Task: estimate the HSE result for BaScF5 (space group Immm).
Answer: computed energy gap 8.91 eV

Q: What does r2SCAN+U give for Sr4Cr3O10 (space group I4/mmm)?
A: The average QTAIM atomic volume of Sr is 15.4 Å3, the average QTAIM atomic volume of Cr is 6.6 Å3 and the average QTAIM atomic volume of O is 12.1 Å3.

Task: estimate the r2SCAN+rVV10 result for C14H10Li2O6 (space group P21/c).
Answer: G 8.4 GPa, E 22.6 GPa, Poisson's ratio (μ) 0.34, density ρ 1.61 g/cm^3, hydrostatic bulk modulus 20.8 GPa and universal anisotropy index A^U 6.6

Q: What does r2SCAN+rVV10 give for Y4CuTe2Se (space group P2/m)?
A: The free-carrier plasma energy without interband screening is 2.61 eV, the lowest of the three principal unscreened plasma energies is 2.21 eV, the position of the lowest plasmon resonance is 15.36 eV, the absorptance averaged over the solar spectrum in the opaque limit is 58 %, the daylight transmittance of a 10 nm film is 59 % and the hyperbolic window width is 0.00 eV.

Q: What does r²SCAN give for the (311) surface of L12 AuCu3 (space group Pm-3m) (4.5 Å film)?
A: The WF is 4.71 eV.

Q: What does HSE give for Tl2Y2Te3S (space group P3m1)?
A: The computed energy gap is 1.29 eV.

Q: What does HSE give for TlCdInCl6 (space group P312)?
A: The volume is 31.4 A^3/atom.

Experiment gives C4H12Al2B12Cl12 (P21/c) a volume of 15.47 Å³/atom (100 K, diffraction).
Q: What does HSE06+D3 give for C4H12Al2B12Cl12 (space group P21/c)?
A: The volume is 15.7 A^3/atom.

Q: What does r²SCAN give for NbPt9Zn2 (space group P4/mmm)?
A: The Zn quadrupolar coupling magnitude is 1.14 MHz and the Zn NQR frequency ν_NQR (highest line) is 0.342 MHz.

Q: What does r²SCAN give for SrCu2Sn2 (space group C2/m) (under uniaxial strain of +1% in the [001] direction)?
A: The lowest q = 0 optical phonon frequency ν_opt (minus sign if imaginary) is 93.77 1/cm.

Q: What does r²SCAN give for Hf3ZrGe2 (space group Fmm2)?
A: The imaginary part of the interband dielectric function at 0.5 eV is 38, the imaginary part of the interband dielectric function at 0.75 eV is 26, the imaginary part of the interband dielectric function at 1 eV is 22, the imaginary part of the interband dielectric function at 1.25 eV is 21, the imaginary part of the interband dielectric function at 1.5 eV is 20 and the imaginary part of the interband dielectric function at 2 eV is 15.

Task: estimate the r2SCAN+rVV10 result for melt-quenched amorphous HfO2-Al2O3 (molar ratio 90.7:9.3) (remark: a learned potential made the glass).
Answer: Cahill-Pohl lower limit to the thermal conductivity at 300 K 1.0 W/mK, Cahill–Pohl κ_min(T → ∞) 1.1 W/mK, longitudinal wave velocity 5.25 km s⁻¹ and transverse elastic wave velocity 2.71 km s⁻¹

Q: What does r²SCAN give for MgGaN (space group P4/nmm) (at 600 K)?
A: The upper cut-off frequency enclosing 50% of the integrated spectral thermal conductivity κ(ω) is 97 1/cm and the upper cut-off frequency enclosing 90% of the integrated spectral thermal conductivity κ(ω) is 324 1/cm.

Task: estimate the HSE result for Na2CeMgS4 (space group P2/m).
Answer: computed smallest direct gap 2.32 eV, computed energy gap including spin-orbit interaction 2.19 eV and computed lowest direct energy gap with spin–orbit effects 2.19 eV

Task: estimate the r²SCAN result for TaAu3 (space group Pmmn).
Answer: Ta 5d orbital occupancy per atom 4.1, occupied Ta 5d band center relative to the Fermi level -3.11 eV, Au 5d orbital occupancy per atom 9.6 and occupied Au 5d band center relative to the Fermi level -5.43 eV

Task: estimate the r2SCAN+rVV10 result for SrPb2S3 (space group Immm).
Answer: energy separation ΔE to the next valence band 0.69 eV